Simulation summary

When C6H12ClNO3 (P21) is calculated with r2SCAN+rVV10, the average volume per atom is 8.5 A^3/atom. When it is measured, the volume is 8.79 Å³/atom (90 K, diffraction). When the (10-12) surface of BaZnMo2O8 (P-3m1) (ending in half a plane of O over half a plane of O and MoO2, from the bulk band edges) is calculated with HSE06, the surface IP is 8.57 eV. We ran r2SCAN on Ac2CO5 (Cmcm, orthorhombic) and found that its average volume per atom is 15.9 A^3/atom. We ran r2SCAN+rVV10 and r2SCAN on AgAsGa2Se2 (I-4m2, tetragonal) and found that its electron Fröhlich coupling constant is 0.139, its electron polaron binding energy is 3.6 meV, its electron-polaron mass m_pol is 0.065 m_e, its Fröhlich electron-phonon coupling parameter for holes is 0.376, its hole polaron stabilization energy is 9.8 meV and its hole effective mass including the polaron correction is 0.61 m_e. When RhSb2 (P21/c) (at 300 K) is calculated with r2SCAN, the a-axis κph within one 100 nm crystallite is 7.9 W/mK, the phonon thermal conductivity in the b direction inside one 100 nm grain is 9.7 W/mK and the κL along c in a single 100 nm grain is 8.6 W/mK. We ran r2SCAN on AlIr4La2Si3 (P-4m2, tetragonal) and found that its maximum ρλ over the transport axes is 25.4 ×10⁻¹⁶ Ω m². We ran r2SCAN on Al3Rh4Zr (R-3m, rhombohedral) and found that its Vzz at the Zr nucleus is -1.23 ×10²¹ V/m², its asymmetry parameter of the electric field gradient at Zr is 0.00, its modulus of the zirconium nuclear quadrupole coupling e²Qq/h is 5.25 MHz and its highest ν_NQR(Zr) is 1.58 MHz. We ran r2SCAN with HSE06's shift on amorphous Ge9Se54Te37 (remark: a learned potential made the glass) and found that its n (λ = 1550 nm) is 3.512. When La6RhSe5 (C2/m) is calculated with r2SCAN+rVV10, the lanthanum 5d density of states at the Fermi energy per eV per lanthanum atom is 0.99, the lanthanum 4f density of states at the Fermi energy per eV per lanthanum atom is 0.10, the rhodium 4d density of states at the Fermi energy per eV per rhodium atom is 0.14 and the selenium 4p density of states at the Fermi energy per eV per selenium atom is 0.062. When ScSiV (P4/nmm, tetragonal) is calculated with r2SCAN+rVV10, the density is 4.17 g/cm3, the decomposition energy (negative if stable) is 7 meV atom⁻¹, the atomization energy per atom is 5.34 eV atom⁻¹ and the density of states at the Fermi energy is 0.49 per eV per atom. We ran CHGNet 0.3.0 (machine-learned potential) on C2Ge3Pb (P3m1, trigonal) (-2.25% biaxial strain parallel to (11-20), zero out-of-plane strain) (remark: doubtful: it relaxed to a cell whose proportions differ from the given one's by over 8%) and found that its strain energy is 6.591 meV atom⁻¹ and its average in-plane normal stress (+ tensile, − compressive) is -2.416 GPa. When Li4O6TaV (C2, monoclinic) is calculated with r2SCAN+U, the average spin moment per V atom including induced moments is 2 μB. We ran r2SCAN on Al2Pt3Zr (P63/mmc, hexagonal) and found that its maximum ρλ over the transport axes is 21.4 ×10⁻¹⁶ Ω m². We ran r2SCAN on ordered ZnS0.25Se0.25Te0.5 (P3m1, trigonal) and found that its average volume per atom is 24.8 A^3/atom. When P-6m2 MoP(0001) on Pm-3m FeCo(110) is calculated with r2SCAN+rVV10, the work of separation W_sep is 4.92 J/m2, the shortest interatomic distance across the interface is 2.39 angstrom and the ΔΦ (MoP relative to FeCo) is -0.792 eV. We ran r2SCAN on Ga4Mn (Im-3m, cubic) and found that its largest phonon frequency in the Brillouin zone is 349 cm⁻¹, its phonon band centre is 172 cm⁻¹, its Debye temperature from the first moment of the phonon density of states is 330 K, its widest gap in the phonon density of states is 15 cm⁻¹, its ZPVE is 32.0 meV atom⁻¹ and its constant-volume specific heat (Cv, 298 K) is 0.348 J/g·K. As measured, it has a Debye temperature of 389 K (cubic PtHg4 type, calorimetric, relaxation calorimetry). When Mn2NiPt9 (P-3m1) is calculated with r2SCAN, the average volume per atom is 14.8 A^3/atom. When Au3Bi4Y3 (I-43d, cubic) is calculated with r2SCAN+rVV10 and r2SCAN, the maximum longitudinal piezoelectric coefficient e33* is 0.90 C m⁻², the maximum longitudinal piezoelectric strain coefficient is 11.1 pC/N, the largest piezoelectric shear constant d is 19.2 pC/N, the absolute hydrostatic piezoelectric constant dh is 0.0 pC/N, the maximum g33 over all directions is 31.8 mV m/N and the highest thickness coupling coefficient k_t² is 1.8 %. We ran PBEsol on Al5CoRu4 (P4/mmm, tetragonal) and found that its elastic stiffness constant C33 is 340.4 GPa, its elastic stiffness constant C44 is 132.7 GPa, its ν_VRH is 0.274, its polycrystalline longitudinal sound velocity is 6.870 km s⁻¹, its transverse sound velocity vt of the polycrystalline aggregate is 3.836 km s⁻¹ and its elastic Debye temperature θD is 543.0 K. We ran r2SCAN on Nb4Sb2Si (I4/mcm, tetragonal) and found that its average volume per atom is 19.2 A^3/atom. When LiSbSiO5 (C2/c) is calculated with r2SCAN, the E_hull is 2 meV atom⁻¹, the atomization energy per atom is 5.16 eV atom⁻¹, the density is 4.24 g/cm3 and the DFT+SOC formation energy is -2.284 eV atom⁻¹. When MgHg3Te4 (P-43m) is calculated with HSE06 + SOC, the undoped Seebeck coefficient at 300 K is -626 uV/K, the undoped Seebeck coefficient at 600 K is -302 uV/K and the undoped Seebeck coefficient at 900 K is -197 uV/K. We ran MACE-MPA-0 (machine-learned potential) on Fe2Ni3Pd3 (Pmmm, orthorhombic) (under biaxial strain of -3% in the (001) plane) and found that its strain energy is 18.84 meV atom⁻¹ and its average in-plane normal stress (+ tensile, − compressive) is -8.387 GPa. We ran r2SCAN on AlLaSn (P-6m2, hexagonal) and found that its ratio of absorption cross-section to particle volume for a small sphere suspended in water at wavelengths of 400 to 700 nm is 16 μm²/μm³ and its ratio of absorption cross-section to particle volume for a small sphere suspended in water at wavelengths of 700 to 1350 nm is 5.0 μm²/μm³. When Mn2OF3 (Cmcm) is calculated with r2SCAN+U, the E_hull is 50 meV atom⁻¹ and the density is 4.20 g/cm3. We ran r2SCAN + SOC on positive charge carriers (holes) in Ba3Cu2O5S2Sc2 (I4/mmm, tetragonal) and found that its absolute Seebeck coefficient S(T = 300 K) at doping level N = 1e+18 cm⁻³ is 611 uV/K, its absolute Seebeck coefficient S(T = 300 K) at doping level N = 1e+19 cm⁻³ is 413 uV/K, its absolute Seebeck coefficient S(T = 300 K) at doping level N = 1e+20 cm⁻³ is 219 uV/K and its absolute Seebeck coefficient S(T = 300 K) at doping level N = 1e+21 cm⁻³ is 49 uV/K. We ran r2SCAN on ScRhPdPt (Pmmm) and found that its interband ε2 at 3 eV is 19 and its interband ε2 at 5 eV is 8.2. We ran r2SCAN on the (010) surface plane of AgSe2Y (P212121, orthorhombic) (terminated by Se over Se and YAg) and found that its isotropic surface stress f (tensile positive) is 0.0 N/m. We ran r2SCAN on TiTa4W3 (P4/mmm) and found that its magnetic moment is 0.00 μ_B/atom. When the neutral S self-interstitial in ordered Mg0.4Zn0.6S (Imm2, orthorhombic) (30-atom cell, μi = μi(pure element)) is calculated with HSE06 (remark: doubtful: it includes the strain energy of another functional's geometry), the defect formation enthalpy ΔHf is 1.82 eV. When Ge2LaPd2 (I4/mmm, tetragonal) is calculated with r2SCAN, the calculated band-gap energy is 0.00 eV. In the lab, Ge2LaPd2 (I4/mmm) shows a band gap of 0 eV (a metal, no gap). We ran PBEsol on AsSnSr (P4/nmm, tetragonal) and found that its magnetic moment is 0.00 μ_B/atom.